According to PET-MAD-S 1.6 (machine-learned potential), rhombohedral BiSrBaAsO6 (#146) has a volume of 14.1 Å³/atom.

At the EAM (force field) level, orthorhombic Cu4Pd3 (#71) (remark: doubtful: it relaxed to a cell whose proportions differ from the given one's by over 8%) shows a volume of 13.3 Å³/atom.

At the r2SCAN meta-GGA level, hexagonal SnAu3Mg5 (#193) shows a unscreened plasma energy of free electrons of 5.19 eV, a least unscreened plasma energy over polarisations of 4.99 eV, a lowest plasmon of 11.02 eV, a plasmonic quality −ε1/ε2 at 633 nm of 1.7, a sunlight absorbed by an opaque piece of 18 % and a daylight through a 10 nm film of 24 %.

At the r2SCAN meta-GGA level, monoclinic PbGe2Te3 (#8) (under biaxial strain of +2% in the (001) plane, other dimensions fixed) shows a lowest optical phonon at the zone centre (negative if imaginary) of 46.56 cm⁻¹.

At the HSE06 hybrid DFT level, Ti8AgPdZn2 (I4/mmm) (+1% uniaxial strain along [001]) shows a density of states within about 0.4 eV of the Fermi level of 0.435 states/eV per atom.

According to RPA+ on r2SCAN's orbitals, N migration by the interstitial mechanism in ZrO2 (tetragonal, charge +3) (remark: The lowest form's or the saddle's largest moves, in the smaller cell and then in HSE06, add up to over 0.8 Å, so HSE06's value is less sure; this method missed its lab check) has a migration barrier (in all three dimensions) of 0.92 eV.

According to HSE06 hybrid DFT, the complex formed by an O dopant on a N site and a B dopant on a Si site (ON–BSi) in beta-silicon nitride (remark: shallow levels aren't counted) has a highest stable charge of 0 e and a lowest stable charge of -2 e.

According to DFT (PBEsol), InSbH6 (Fm-3m) has a volume of 15.1 Å³/atom.

At the r2SCAN+rVV10 level, KRuP (P4/nmm) shows a magnetic moment of 0.00 μB/atom.

According to r2SCAN with spin–orbit coupling, holes in hexagonal Sr(OH)Cl (strontium hydroxychloride) (#186) (remark: The holes are so heavy that they may hop rather than move in bands, which the calculation assumes) has a Seebeck coefficient at 900 K (doping 1e+18 per cm³) of 946 μV/K, a Seebeck coefficient at 900 K (doping 1e+19 per cm³) of 748 μV/K, a Seebeck coefficient at 900 K (doping 1e+20 per cm³) of 549 μV/K and a Seebeck coefficient at 900 K (doping 1e+21 per cm³) of 350 μV/K.

At the r2SCAN meta-GGA level, tetragonal IrBa3O7(001) (#127) (half a plane of O termination above Ba2O) shows a work function of 4.64 eV.

At the PBEsol with spin–orbit coupling level, tetragonal MoWTa4 (#123) shows a resistivity at 300 K of 12.0 μΩ cm.

According to r2SCAN meta-GGA, tetragonal Sn4Pd3RhCa2 (#115) (remark: metallic, and in good metals electrons carry most of the heat) has a bulk over shear modulus of 4.03, a longitudinal sound speed of 3.93 km/s, a transverse sound speed of 1.70 km/s, a mean sound speed of 1.92 km/s, a Debye temperature of 204 K and a minimum lattice thermal conductivity of 0.52 W/(m K).

At the r2SCAN meta-GGA level, orthorhombic NpLiCsO3 (#63) shows an electron density of states mass of 3.9 m_e, an effective density of conduction states at 300 K of 1.9e+20 per cm³, a distance to the next conduction band of its spin of 0.07 eV, a distance to the conduction bottom of the other spin of 0.86 eV, a hole mass of 13 m_e and a hole density of states mass of 10 m_e.

At the r2SCAN meta-GGA level, orthorhombic K4Au2PBi (#38) (-2% uniaxial strain parallel to [100]) shows an electron effective mass of 0.35 m_e.

At the r2SCAN+rVV10 level, PaOAt2 (R3m) shows a site moments (Pa) of 0.66 μB.

At the r2SCAN meta-GGA level, hexagonal Sn3Nb2Zr3 (#193) shows a mean Bader charge (Zr) of 1.12 e, a mean Bader charge (Nb) of 0.50 e and a mean Bader charge (Sn) of -1.45 e.

At the r2SCAN with HSE06 band edges level, a Sn dopant on a Ga site (SnGa) in hexagonal gallium phosphide shows a transition level above valence band (+1/0) of 1.93 eV, a transition level below conduction band (+1/0) of 0.23 eV, a transition level above valence band (0/-1) of 2.00 eV and a transition level below conduction band (0/-1) of 0.17 eV. When GaP (F-43m) is measured, the defect level below the conduction band is 0.065 eV (for Sn, donor, Ga site, optical or Hall). When GaP (zincblende, F-43m) is measured, the defect level below the conduction band is 65 meV (for Sn, donor).

According to r2SCAN meta-GGA, cubic Re6Ba4O19 (#197) has a unscreened plasma energy of free electrons of 1.63 eV, a lowest plasmon of 18.99 eV, a sunlight absorbed by an opaque piece of 65 %, a daylight through a 10 nm film of 74 % and a mean interband ε2 from 800 to 2500 nm of 12.

At the r2SCAN meta-GGA level, orthorhombic K3LaB2O6 (#58) shows a hole mass (along c) of 1.6 m_e, a hole mass (along b) of 2.0 m_e and a hole mass (along a) of 8.1 m_e.

According to r2SCAN meta-GGA, AgZnSe2 (P-4m2) has a contrast of the reflectance between polarisations at 633 nm of 12 points, a mean ε2 of the transitions between bands from 800 to 2500 nm of 13.8, a mean absorption of a small sphere in water from 700 to 1350 nm of 29.3 μm² per μm³ and a mean absorption of a small sphere in water from 400 to 700 nm of 8.5 μm² per μm³.

According to r2SCAN with HSE06's shift, a-Si–Ca–O–N (33.8 at.% Si, 10.1 at.% Ca, 12.9 at.% O and 43.2 at.% N) (remark: a learned potential made the glass) has a calculated Tauc gap of 4.833 eV and a refractive index at 633 nm of 1.946.

According to r2SCAN meta-GGA, rock-salt gallium nitride has a bulk over shear modulus of 1.50, a longitudinal sound speed of 7.89 km/s, a transverse sound speed of 4.68 km/s, a mean sound speed of 5.19 km/s, a Debye temperature of 732 K and a minimum lattice thermal conductivity of 2.2 W/(m K). When GaN (P63mc) is measured, the longitudinal speed of sound is 7.8 km/s (from the single-crystal elastic constants), the transverse speed of sound is 4.444 km/s (single crystal, average of measured single-crystal elastic constants), the mean speed of sound is 4.939 km/s (single crystal, average of measured single-crystal elastic constants) and the Debye temperature is 600 K (298 K).

At the r2SCAN meta-GGA level, Pt2CuB (Cmcm) shows a shear modulus of 62.6 GPa, a Young's modulus of 172 GPa, a Poisson ratio of 0.38, a density of 15.5 g/cm³, a hydrostatic bulk modulus of 230 GPa and a universal anisotropy index of 3.7.